Na3Hg2RhO6 (#12) by DFT-r2SCAN => formation energy from the elements -1.01 eV per atom
Y4ScMg3 (#123) by DFT-r2SCAN => formation energy from the elements -0.06 eV per atom
CaY2Zr3N6 (#12) by DFT-r2SCAN => formation energy from the elements -1.91 eV per atom
K2CaPbBr6 (#146) by SCAN (remark: doubtful: it includes the strain energy of another functional's geometry) => formation energy from the elements -1.89 eV per atom
TiPt2 (Cmcm) by DFT-r2SCAN => formation energy from the elements -0.93 eV per atom
LiZn2GaSe4 (#121) by DFT-r2SCAN => formation energy from the elements -0.95 eV per atom
Zr2Sn (#65) by DFT-HSE06 => formation energy from the elements -0.50 eV per atom
Ca4ZnHg3As4 (#1) by PET-MAD-S 1.6+D3(BJ) (machine-learned potential) => formation energy from the elements -0.83 eV per atom
FeAs2O6 (P-31m) by r2SCAN+U => formation energy from the elements -1.50 eV per atom
SrGaGe (P63/mmc) by DFT-r2SCAN => formation energy from the elements -0.64 eV per atom
Cd2AlIn3O8 (#166) by MACE-MPA-0 (machine-learned potential) => formation energy from the elements -1.82 eV per atom
Pu3Ga (Pm-3m) by DFT-PBEsol (remark: not the ground state; doubtful) => formation energy from the elements -0.36 eV per atom [expt.: formation enthalpy = -158.2 kJ/mol (solution calorimetry)]